Gd3Co2Ge7 [No. 65] by DFT-r2SCAN -> bulk modulus 102 GPa
Ca2ZrPt3Ge4 [P-4m2] by DFT-HSE06 -> bulk modulus 110 GPa
YAgCr2O8 [No. 119] by DFT-r2SCAN -> bulk modulus 98 GPa
NiAs-type FeN [P63/mmc] by DFT-r2SCAN -> bulk modulus 84 GPa; vs experiment: bulk modulus 198 GPa (synchrotron powder XRD in a diamond anvil cell)
Ba3YScS6 [R-3c] by r²SCAN+rVV10 -> bulk modulus 56 GPa
Zr2FeGe [No. 11] by DFT-r2SCAN -> bulk modulus 126 GPa
Rh7Au [Fm-3m] by PET-OMat-S (machine-learned potential) -> bulk modulus 216 GPa
Sc6RhO12 [No. 148] by DFT-r2SCAN -> bulk modulus 174 GPa
La2FeCo3 [No. 63] by DFT-r2SCAN -> bulk modulus 68 GPa
Sr3V5O12 [No. 230] by r²SCAN+U -> bulk modulus 129 GPa
Pb2MnReO6 [No. 107] by r²SCAN+U -> bulk modulus 75 GPa
Y3ScO6 [No. 36] by DFT-r2SCAN -> bulk modulus 148 GPa